{"compound": "LuRhO3 perovskite", "system": "neutral O vacancy defect (Vac_O), O-rich conditions", "method": "r2SCAN", "E_f [eV]": 3.8}
{"compound": "trigonal BaPtTeO6", "space_group": "P312, No. 149", "system": "positive charge carriers (holes)", "method": "r²SCAN + spin-orbit coupling", "remark": "The holes are so heavy that they may hop rather than move in bands, which the calculation assumes", "Seebeck coefficient at 600 K and a carrier concentration of 1e+18 cm⁻³ [μV/K]": 815, "Seebeck coefficient at 600 K and a carrier concentration of 1e+19 cm⁻³ [μV/K]": 616, "Seebeck coefficient at 600 K and a carrier concentration of 1e+20 cm⁻³ [μV/K]": 418, "Seebeck coefficient at 600 K and a carrier concentration of 1e+21 cm⁻³ [μV/K]": 223}
{"compound": "orthorhombic Hf2Cu2Sn", "space_group": "Cmmm, No. 65", "method": "r2SCAN", "electron occupation of the 5p subshell per tin atom": 3.1, "occupied Sn 5p band center relative to the Fermi level [eV]": -3.41}
{"compound": "half-Heusler TmPtSb", "system": "Sb vacancy defect (Vac_Sb), defect formation energy minimized over growth conditions", "method": "r²SCAN with HSE06 band edges", "formation energy in the +2 charge state with the Fermi level at the valence band maximum [eV]": 4.09, "formation energy in the +1 charge state with the Fermi level at the valence band maximum [eV]": 3.10, "formation energy in the 0 charge state with the Fermi level at the valence band maximum [eV]": 3.15, "formation energy in the -1 charge state with the Fermi level at the valence band maximum [eV]": 3.50, "formation energy in the -3 charge state with the Fermi level at the valence band maximum [eV]": 5.48}
{"compound": "Cs3PdCl7", "space_group": "P4/mbm", "method": "r²SCAN+rVV10", "energy above the convex hull [meV per atom]": 34, "crystal binding energy relative to isolated atoms [eV/atom]": 3.10, "density ρ [g/cm^3]": 3.66}
{"compound": "BaSb2O6", "space_group": "Pbam", "method": "PBEsol", "theoretical bandgap energy [eV]": 0.8}
{"compound": "rhombohedral Sc3ZrIr4", "space_group": "R-3m, No. 166", "method": "r2SCAN", "ΔE_f [eV/atom]": -1.1}
{"compound": "amorphous silicon boron oxynitride (Si0.66B0.34O0.934N0.597)", "method": "r²SCAN+rVV10", "remark": "a learned potential made the glass; the cells have voids", "average Born effective charge of B [e]": 2.09, "average Born effective charge of N [e]": -2.05, "average Born effective charge of O [e]": -1.75, "average Born effective charge of Si [e]": 3.25}
{"compound": "monoclinic Hf2CoSi2", "space_group": "C2/m, No. 12", "method": "LDA", "remark": "doubtful: it includes the strain energy of another functional's geometry", "ΔE_f [eV/atom]": -0.9}
{"compound": "A15 Mo3Ga", "method": "TM", "ΔE_f [eV/atom]": -0.2, "lab value": "formation enthalpy = -66.4 kJ/mol (powder, high-temperature direct synthesis calorimetry)"}
{"compound": "Ni0.6Co0.24B0.16 metallic glass", "method": "r2SCAN", "remark": "a learned potential made the glass", "harmonic specific heat at 100 K [kJ/(kg K)]": 0.231, "harmonic specific heat at 150 K [kJ/(kg K)]": 0.322, "harmonic specific heat at 200 K [kJ/(kg K)]": 0.375, "harmonic specific heat at 250 K [kJ/(kg K)]": 0.407, "harmonic specific heat at 300 K [kJ/(kg K)]": 0.428, "harmonic specific heat at 400 K [kJ/(kg K)]": 0.452}
{"compound": "trigonal HfSe2", "space_group": "P-3m1, No. 164", "method": "phonons at Γ and the response to a field (r²SCAN+rVV10)", "ε_s (AMSET input)": 31.3, "polar phonon effective energy ħω_eff [meV]": 26}
{"compound": "orthorhombic Sc2MgPd5", "space_group": "Pbam, No. 55", "method": "r2SCAN", "unscreened free-carrier plasma energy ħω_p [eV]": 1.93, "minimum unscreened plasma energy over polarizations [eV]": 1.67, "lowest plasmon frequency [eV]": 9.71, "solar energy absorption of an opaque layer [%]": 42, "daylight transmittance of a 10 nm film [%]": 16, "hyperbolic spectral bandwidth Δ(ħω) [eV]": 0.00}
{"compound": "a-Se0.75Ge0.18Si0.07", "method": "a learned potential", "density ρ [g/cm^3]": 3.724, "number density [atoms/nm³]": 30.194, "average coordination number": 2.503}
{"compound": "monoclinic PdAuF5", "space_group": "C2/c, No. 15", "method": "r2SCAN", "total magnetic moment per atom [μB per atom]": 0.0}
{"compound": "B2NP", "space_group": "Pmn21", "method": "HISS", "remark": "doubtful", "CBM effective mass [mₑ]": 0.36}